Simulation summary

formula & space group & method & S-wave velocity of the polycrystalline material [km/s] & Debye temperature from elastic constants [K] & expt. \\
\hline
tetragonal CsGeN & P4/nmm, #129 & DFT (PBEsol) & 1.155 & 121.4 & - \\
hexagonal Mg$_{6}$Se$_{5}$S & P-62m, #189 & PET-OMAD-S (machine-learned potential) & 2.940 & 359.9 & - \\
trigonal Cu$_{2}$Ni$_{3}$Ag & P-3m1, #164 & DFT (PBEsol) & 2.662 & 391.7 & - \\
triclinic Ge$_{4}$S$_{7}$O & P1, #1 & SevenNet-0 (machine-learned potential) & 1.988 & 226.2 & - \\
tetragonal B$_{2}$NP & P-4m2, #115 & GFN1-xTB (tight binding) & 7.823 & 1240 & - \\
tetragonal Sr$_{4}$RbCs$_{3}$Sb$_{4}$ & I4mm, #107 & hybrid DFT (HSE06) & 1.370 & 125.5 & - \\
orthorhombic Cu$_{6}$Ni$_{4}$ZrHf & Immm, #71 & PET-OMat-S (machine-learned potential) & 2.610 & 366.8 & - \\
trigonal ZrLiNaF$_{6}$ & P312, #149 & PET-MAD-S 1.6 (machine-learned potential) & 2.859 & 410.0 & - \\
orthorhombic Ga$_{2}$SrSe$_{2}$Te$_{2}$ & Cccm, #66 & HISS & 1.831 & 194.1 & - \\
orthorhombic TiBa$_{2}$O$_{3}$H & Immm, #71 & hybrid DFT (HSE06) & 2.906 & 388.9 & - \\
orthorhombic Fe$_{2}$ZnO$_{4}$ & Imma, #74 & DFT (r2SCAN) & 3.577 & 545.7 & Fe2ZnO4 (Fd-3m): transverse speed of sound 3.425 km/s (single crystal, Hill average of ultrasonic elastic constants of Watanabe et al.), Debye temperature 565.6 K (from elastic constants, from ultrasonic elastic constants of Li et al.) \\
monoclinic Tl$_{2}$KRbBr$_{3}$Cl & Pm, #6 & PET-MAD-S 1.6 (machine-learned potential) & 1.242 & 124.2 & - \\